Measured properties

BaLiH3 (Pm-3m, Z = 1, X-ray powder diffraction) by measurement -> unit-cell volume 65.16 Å³, or 13.03 Å³ per atom
FeCO3 (R-3c, hexagonal axes, 30 atoms per cell) by measurement -> unit-cell volume 291.3 Å³, or 9.71 Å³ per atom
LaV2Al20 (CeCr2Al20-type cubic, Fd-3m, 184 atoms per cell, powder, 300 K, X-ray diffraction) by measurement -> unit-cell volume 3126 Å³, or 16.99 Å³ per atom
H10C4INO (P21/c, 68 atoms per cell, 294 K, diffraction) by measurement -> unit-cell volume 706.2 Å³, or 10.38 Å³ per atom
H5C5BrN2 (P21/c, 52 atoms per cell, 173 K, diffraction) by measurement -> unit-cell volume 591 Å³, or 11.37 Å³ per atom
Rb2MnCl4 (K2NiF4 type, I4/mmm, 14 atoms per cell, single crystal, X-ray diffraction) by measurement -> unit-cell volume 411.6 Å³, or 29.40 Å³ per atom
CsSmCdSe3 (Cmcm, Z = 4, 153 K, diffraction) by measurement -> unit-cell volume 759.9 Å³, or 31.66 Å³ per atom
Ba2Mn3(AsO)2 (I4/mmm, 18 atoms per cell) by measurement -> unit-cell volume 356.8 Å³, or 19.82 Å³ per atom